compound & symmetry & case & method & remark & result & measured \\
\hline
Ag3TaS4 & P-43m & - & r2SCAN and r2SCAN+rVV10 & - & largest ωLO among the polar modes 383 cm⁻¹ & - \\
tetragonal NbN & I41md & - & r²SCAN & - & energy above the ground-state hull 40 meV/atom; cohesive energy of the solid 6.91 eV per atom; density 8.17 g/cm³ & NbN (phase not stated): cohesive energy 347 kcal/mol, density 8.4 g/cm³ (298 K) \\
NdMnSbO & P4/nmm & - & r²SCAN & - & energy separation to the next valence band of the same spin 0.00 eV & - \\
MnFeNiGa & F-43m & at 5 GPa & SCAN & - & magnetic moment per atom 1.02 μB per atom & MnFeNiGa (F-43m) at ambient pressure: saturation moment per atom 0.8625 μB (5 K, SQUID magnetometry) \\
triclinic Mn3(SeO3)4 & P-1 & - & r2SCAN+U+rVV10 & - & E_f -1.29 eV per atom & - \\
orthorhombic Fe3O4 & Imma & - & r2SCAN+U & - & magnetic polarization J 0.62 T & Fe3O4 (magnetite, Fd-3m): saturation magnetisation 0.603 T (298 K) \\
Sr2DyPuO6 & P21/c & - & r2SCAN+U & - & absolute local spin moment on Pu with SOC included and 4f moments omitted 2.67 Bohr magnetons & - \\
CuCd2InS4 & I-42m & - & r2SCAN with spin–orbit coupling & The undoped crystal's own electrons and holes change the coefficient by 10 μV/K or more up to 10¹⁸ per cm³ at 600 K and up to 10¹⁹ at 900 K, and the second set's often at heavier doping and lower temperature too. Those values, of which some even have their sign reversed, hang on the gap, and on giving electrons and holes the same relaxation time. r2SCAN usually makes a gap too narrow. HSE06 gives these bands a gap of 1.47 eV & intrinsic S at T = 600 K (DOS scattering model) -452 uV/K; intrinsic S at T = 900 K (DOS scattering model) -279 uV/K & - \\